Crystal  Space group  System  Method  Remark  Result  observed
trigonal BaMg2As2 (0001)/hexagonal ZnO (11-20) stack  -  -  r2SCAN+rVV10  -  separation work 1.70 J/m2; shortest film–substrate distance 1.94 Å; interface dipole -1.13 eV  -
ordered PtGe0.5Sn0.5  Amm2  -  HSE12  -  calculated VBM–CBM gap 0.00 eV  -
murdochite-type MnMg6O8  -  -  PBEsol+SOC  -  largest on-site spin moment 2.746 μB; largest orbital moment magnitude on any atom 0.017 μB  -
NiAs-type niobium monosulfide  P63/mmc  -  LDA  -  softest optical mode frequency at q = 0 (negative if unstable) 158.3 cm⁻¹  -
OsPS  P21/c  -  r2SCAN + SOC  The undoped crystal's own electrons and holes change the coefficient by 10 μV/K or more up to 10¹⁹ per cm³ at 900 K, and the second set's often at heavier doping and lower temperature too. Those values hang on the gap, and on giving electrons and holes the same relaxation time. r2SCAN usually makes a gap too narrow. HSE06 gives these bands a gap of 1.56 eV  Seebeck coefficient α at 600 K without doping 31 μV/K; Seebeck coefficient α at 900 K without doping 15 μV/K  -
Co6Ta6Si  R-3m  double counting: fixed, bands: r2scan, kelvin: 600  r2SCAN+DMFT at 600 K with a fixed double counting  -  magnetic-ion share of the DMFT DOS at the gap edge where that share is smaller (0 if gapless or if a wide band sets the gap) 0.00 %  -
Pb3Sn3SeS5  Cm  -1.5% biaxial strain in the (100) plane  HSE  -  largest Pb–ligand distance in the first coordination shell 2.818 Å; out-of-plane strain ε⊥ for the (100) orientation 0.905 %  -
Pt2In2O7  Fd-3m  holes  r2SCAN + SOC  -  S at carrier concentration 1e+18 cm⁻³ and T = 600 K 723 μV/K; S at carrier concentration 1e+19 cm⁻³ and T = 600 K 525 μV/K; S at carrier concentration 1e+20 cm⁻³ and T = 600 K 330 μV/K; S at carrier concentration 1e+21 cm⁻³ and T = 600 K 160 μV/K  -
CuBiKCl6  C2  -  r2SCAN+rVV10  -  formation energy from the elements -1.31 eV atom⁻¹  -
L12 GaPt3  -  -  r²SCAN  -  formation energy from the elements -0.46 eV atom⁻¹  formation enthalpy -165 kJ/mol, or -0.428 eV/atom (powder, direct synthesis calorimetry at 1373 K)
PbCdOS  P63mc  -  r2SCAN + SOC  -  r²SCAN bandgap including SOC 1.95 eV  -
In2AuLa  I4/mmm  -  r²SCAN  -  per-atom electron population of the occupied In(5s) states 1.2; centroid of the occupied In 5s PDOS (EF = 0) -5.09 eV; per-atom electron population of the occupied In(5p) states 1.9; centroid of the occupied In 5p PDOS (EF = 0) -2.42 eV  -
Sn4In3MgBa2  P-4m2  -  r²SCAN  -  N(EF) with SOC 0.29 per eV per atom  -
CuAuGa2  Imm2  -  r²SCAN  -  reflectance (λ = 450 nm) 70 %; reflectance (λ = 550 nm) 67 %; reflectance (λ = 633 nm) 65 %; reflectance (λ = 650 nm) 65 %  -
Pd2CoSn4  C2/m  +3% biaxial strain in the (001) plane, other dimensions held  PET-MAD-S 1.6 (machine-learned potential)  -  ΔE vs. the undeformed cell 21.16 meV per atom; average in-plane normal stress (+ tensile, − compressive) 5.194 GPa  -
PdLuNaO3  C2/m  -  r²SCAN  -  formation energy from the elements -2.15 eV atom⁻¹  -
BaCa3Pd  Pm-3m  -  r²SCAN  -  volume-specific absorption cross-section σ_abs/V of a small sphere in H₂O (400–700 nm) 44 μm²/μm³; volume-specific absorption cross-section σ_abs/V of a small sphere in H₂O (700–1350 nm) 8.4 μm²/μm³  -
Hf4C2SbS  P-6m2  -  r²SCAN  -  ε2^inter(3 eV) 11; ε2^inter(5 eV) 9.6  -
ZnAgMg3  Pmmn  -  r²SCAN  -  avg. Bader charge (Mg) 1.44 e; avg. Bader charge (Ag) -2.31 e; avg. Bader charge (Zn) -2.01 e  -
InSr2LiI6  R3  -  r2SCAN+rVV10  -  calculated minimum direct energy gap 3.36 eV; calculated Eg (with SOC) 3.23 eV  -
Si2Se3S  P21  -  HSE06+D3  -  max. Γ phonon freq. (computed cell) 536.2 cm⁻¹; enthalpy of mixing ΔH_mix from the P21/c end members SiS2 and SiSe2 3.209 meV per atom  -
PbTi2SnO6  R3m  (01-12) surface  r²SCAN  -  γ_surf 0.64 J/m2  -
Pt3PdV12  Pmmm  -  r²SCAN  -  closest V–V contact distance 2.37 Å; shortest V–Pd distance 2.67 Å; shortest V–Pt distance 2.67 Å  -
RhZnGe  I4/mmm  -  r²SCAN  -  Vzz at the Ge nucleus -5.94 ×10²¹ V/m²; germanium electric field gradient (EFG) asymmetry parameter 0.00; Ge quadrupolar coupling magnitude 28.1 MHz; frequency of the uppermost Ge NQR line 4.69 MHz  -
Sn2Zr6O  P4/mnc  -  r²SCAN  -  zirconium 4d density of states at the Fermi energy per eV per zirconium atom 0.70; tin 5s density of states at the Fermi energy per eV per tin atom 0.012; tin 5p density of states at the Fermi energy per eV per tin atom 0.13; oxygen 2p density of states at the Fermi energy per eV per oxygen atom 0.069  -
GaCd2CuS4  Cm  at T = 300 K  r²SCAN  -  median mean free path Λ of thermal energy carriers 44 nm; median group velocity of heat-carrying phonons 1.9 km s⁻¹; median phonon lifetime (heat-carrying modes) 24 ps  -
MoSmO3  Pnma  -  r2SCAN+U  -  density ρ 7.63 g/cm³; ΔE vs. competing phases -44 meV per atom  -
RuMgLa2O6  R-3  (0001)-oriented surface, outermost layer half a layer of Mg, subsurface LaO3, from the bulk band edges  HSE  -  E_vac − E_VBM 3.81 eV  -
VTi2SbN  Cmcm  -  r²SCAN  -  C44 87.0 GPa; C55 81.2 GPa; C66 81.4 GPa  -
apatite-type Y2Pb3Si3O12  -  -  HSE  -  calculated minimum direct energy gap 4.10 eV; calculated Eg (with SOC) 3.91 eV  -
AgRhGeS4  Imma  at 300 K  r²SCAN  -  upper cut-off frequency enclosing 50% of the integrated spectral thermal conductivity κ(ω) for 100 nm grains 61 cm⁻¹; upper cut-off frequency enclosing 90% of the integrated spectral thermal conductivity κ(ω) for 100 nm grains 191 cm⁻¹  -
Cd2LiNaF6  R3  -  r²SCAN  -  CBM effective mass 0.53 m0  -